compound	space group	case	theory	remark	room-temperature resistivity [μΩ-cm]	measured
copper germanide (CuGe)	P6₃/mmc	-	DFT (r2SCAN)	-	9.9	-
ScPd5Al4	P4/mmm	-	DFT (PBEsol)	-	13.7	-
yttrium titanium nitride (Y₅Ti₃N₈)	R3̄m	-	DFT (PBEsol)	-	28.7	-
erbium osmium germanide (Er₄Os₇Ge₆)	Im3̄m	-	DFT (r2SCAN)	-	109.7	-
SrCu intermetallic	P6₃/mmc	-	DFT (PBEsol)	-	12.7	-
Sc₂Mg₂Ag intermetallic	I4/mmm	-	DFT (r2SCAN)	-	31.0	-
D023 InPd₃	-	-	DFT (r2SCAN)	-	8.6	-
TaTiSi4	Amm2	on the lattice of ZrTiSi4	DFT (PBEsol)	-	40.4	-
CNVW	P3m1	+0.8% uniaxial strain along [11-20]	DFT (r2SCAN)	doubtful	25.5	-
MgZr₂Ga intermetallic	P4/mmm	-	DFT (r2SCAN)	-	34.5	-
Sr2Pd3CuGe4	P-4m2	-	DFT (r2SCAN)	-	34.0	-
tantalum niobium molybdenum phosphide (Ta₂NbMoP₄)	P3m1	-	DFT (PBEsol)	-	26.6	-
YPdSi2	R-3m	on the lattice of YPdGe2	DFT (PBEsol)	-	26.6	-
Li₂CdSn intermetallic	Fm3̄m	-	DFT (r2SCAN)	-	26.0	-
hafnium zirconium nitride (Hf₅ZrN₅)	C2/m	-	DFT (r2SCAN)	-	37.4	-
TiCu3	P63/mmc	-	DFT (PBEsol)	-	39.7	-
Ca2Pd2Zn	Immm	-	DFT (r2SCAN)	-	9.3	-
hafnium gallium carbide (Hf₅Ga₂C₃)	R3̄m	-	DFT (r2SCAN)	-	21.2	-
NbZn2Mg	P4/mmm	-	DFT (r2SCAN)	-	15.2	-
Y₂CuGa₃ intermetallic	P3m1	-	DFT (r2SCAN)	-	32.0	-
MoIr₃ intermetallic	P6₃/mmc	-	DFT (r2SCAN)	-	15.0	-
niobium nickel silicide (NbNi₆Si)	P6̄m2	on the lattice of NbNi6Ga	DFT (PBEsol)	-	20.6	-
TaAg2	Cmcm	-	DFT (PBEsol)	-	35.2	-
yttrium ruthenium boride (YRu₄B₄)	I4₁/acd	-	DFT (PBEsol)	-	140.0	-
scandium rhodium iridium silicide (ScRhIrSi₂)	I4̄m2	-	DFT (r2SCAN)	-	20.0	-
MgCu4Sn	F-43m	-	DFT (r2SCAN)	-	9.7	-
V6WMo	P4/mmm	-	DFT (r2SCAN)	-	17.0	-
strontium palladium phosphide (Sr₃Pd₂P₄)	C2/m	-	DFT (r2SCAN)	-	84.0	-
TaMo₃ intermetallic	Immm	-	DFT (r2SCAN)	-	4.7	-
CSZr₂ MAX phase	P6₃/mmc	-3% biaxial strain in the (10-10) plane	DFT (PBEsol)	-	13.4	unstrained CSZr2 (211 MAX phase, hexagonal, P63/mmc): resistivity 176 μΩ cm (ceramic, 99.2% dense, 293.15 K, four-probe)
RhPd₃Bi₈ intermetallic	P2/m	-	DFT (r2SCAN)	-	24.2	-
ZrPtAl intermetallic	P6̄2c	-	DFT (r2SCAN)	-	210.0	-